Computed values

Calculations on Hf2TiCrN4 (P2/m) (+3% biaxial strain in the (100) plane) with GGA-PBEsol yield a magnetic moment of 0.2 μB per atom. With r²SCAN, we obtain for Y₆CoBi₂ (P2₁/c) a D_calc of 6.38 g/cc, a cohesive energy of 4.25 eV/atom and a density of states at the Fermi level of 0.53 per eV per atom. Calculations on Rb₃Ag₂AuP₂ (C2/m) with r²SCAN yield a cell volume per atom of 29 Å^3/atom. With r2SCAN+rVV10, we obtain for Ba₂AuN (P6₃/mmc) a D_calc of 7.31 g/cc and a cohesive energy of 3.96 eV/atom. Calculations on Ti₃SiC₂ (P6₃/mmc) with r²SCAN yield an integrated solar absorptance A_sol of an optically flat surface of 46 %, a quasi-static Q_LSPR (−ε1/ε2) at 800 nm of 0.00, a reflectance at 800 nm of 55 %, a visible light transmission (VLT) at 10 nm film thickness of 22 % and a polarization contrast in reflectance at 800 nm of 8 points. With r2SCAN+rVV10, we obtain for Ba4SbI5 (Immm) a D_calc of 4.54 g/cc, an E_hull (compound itself excluded from the hull) of 37 meV/atom and a cohesive energy of 3.78 eV/atom. Calculations on Li₂TbGa (Fm3̄m) (temperature: 300) with r²SCAN yield a zero-doping thermoelectric power at room temperature common to the two scattering models of -18 μV K⁻¹. Calculations on cubic antiperovskite Sr₃BiN with r²SCAN yield a D_calc of 5.66 g/cc and a cohesive energy of 3.56 eV/atom. Calculations on YNiSi (I41md) with r²SCAN yield a D_calc of 5.39 g/cc, an E_hull (compound itself excluded from the hull) of -23 meV/atom, a cohesive energy of 5.32 eV/atom and a density of states at the Fermi level of 0.63 per eV per atom. With r²SCAN, we obtain for LiZrSb (P63/mmc) a formation enthalpy of -0.6 eV/atom. Calculations on ZnIBr (I212121) with r2SCAN+rVV10 yield a formation enthalpy of -0.8 eV/atom. With GGA-PBE, we obtain for neutral C in an interstitial position (Cᵢ) in TaMo₃N₄ (P3̄m1) (32-atom cell) a maximum atomic displacement in the host lattice of 0.795 Å. Calculations on LaPdO₃ (R3̄c) (double counting: following, kelvin: 600) with PBEsol+DMFT at 600 K, paramagnetic yield a band gap of the paramagnetic state from DMFT of 0.0 eV, a correlation-induced mass enhancement calculated with DMFT of 1.5, a γ_DMFT per f.u. of 6.3 mJ/(mol K²), a maximum persistent local magnetic moment along one axis in the paramagnetic state (DMFT) of 0.2 μB and a highest DMFT-calculated instantaneous local moment along the quantization axis of 1.18 μB. Calculations on ordered Hf₀.₅Ti₀.₅N (R3m) with GGA-PBEsol yield a ΘD (elastic) of 462.2 K. Calculations on MgCu2-type ThRu₂ with r2SCAN+rVV10 (remark: the magnetic order is undecided) yield a largest atomic magnetic moment of 0.21 μB, a magnetization of 0.08 T, an absolute value of the spin polarization at EF of 50 % and an energy change from FM to the most stable non-FM ordering of 2 meV per magnetic atom. With PBE+SOC, we obtain for zinc blende AlSb (+0.5% biaxial strain in the (001) plane) a strain energy of 0.360 meV/atom and a mean in-plane stress (negative in compression) of 0.387 GPa. With HSE06+D3, we obtain for BiSBr (Pmmn) a formation enthalpy of -0.5 eV/atom. Experiment gives BiSBr (Pnma) a formation enthalpy of -168 kJ/mol (at 298 K, from decomposition pressures). Calculations on VN (P6₃/mmc) with r²SCAN yield a bulk elastic modulus of 353 GPa. Measurements on VN (B1, Fm-3m) find a bulk modulus of 268 GPa (film on MgO substrate, may not reflect bulk value). With GGA-PBEsol, we obtain for WBeB (P6̄m2) a magnetic moment of 0.0 μB per atom. With r²SCAN, we obtain for TiBeGe (P6₃/mmc) a D_calc of 5.40 g/cc, a cohesive energy of 4.58 eV/atom and a density of states at the Fermi level of 0.225 per eV per atom. With r2SCAN+D4, we obtain for Li₂BiO₂(OH) (P2₁/m) an exfoliation energy of 22.2 meV/Å². With PET-OMat-S (machine-learned potential), we obtain for ordered In₀.₅Ga₀.₅N (P3m1) a lowest zone-center optical phonon frequency (negative if imaginary) of 111.4 cm-1. With r²SCAN, we obtain for Eu₂H₂S (P3̄m1) a magnetic moment of 2.8 μB per atom. Calculations on AlBAs2 (R3m) (at 5 GPa) with PET-OMat-S (machine-learned potential) yield a cell volume per atom of 18 Å^3/atom.